Simulation summary

Crystal  Space group  System  Method  Result  expt.
K3RhGe  No. 129  -  r²SCAN  photon-energy span of the optically clear window above the lowest-lying plasmon mode 4.17 eV; hyperbolic bandwidth 0.00 eV; C* value in CIELAB colour space 5; CIELAB L* 69; a* (+ red, − green) -2; CIE 1976 colour parameter b* 4  -
lanthanum yttrium oxide  No. 156  pressure: 3 GPa  LDA  effective mass of electrons 0.98 m_e  -
β-Au2CuAl  -  -  r²SCAN  formation energy per atom -0.3 eV per atom  -
NaNbO3  Pnma  -  GGA-PBE  density ρ 4.50 g/cm3; E_compound − E_competing phases 22 meV/atom; cohesive energy per atom 5.98 eV per atom  NaNbO3 (lueshite, Pbcm): density = 4.44 g/cm³
beta-Ni3Sb  -  -  r²SCAN  formation energy per atom -0.1 eV per atom  Ni3Sb (δ, Pmmn): formation enthalpy = -75.3 kJ/mol, or -0.195 eV/atom
PbHfSe3  No. 63  -  r²SCAN  net spin moment 0.0 Bohr magnetons per atom  -
NbCo2Ga  No. 123  -  GGA-PBEsol  cell volume per atom 13 A^3/atom  NbCo2Ga (Fm-3m): volume = 13.17 Å³/atom (diffraction)
CoTi2S4  Fd-3m  -  GGA-PBEsol  calculated VBM–CBM gap 0.0 eV  -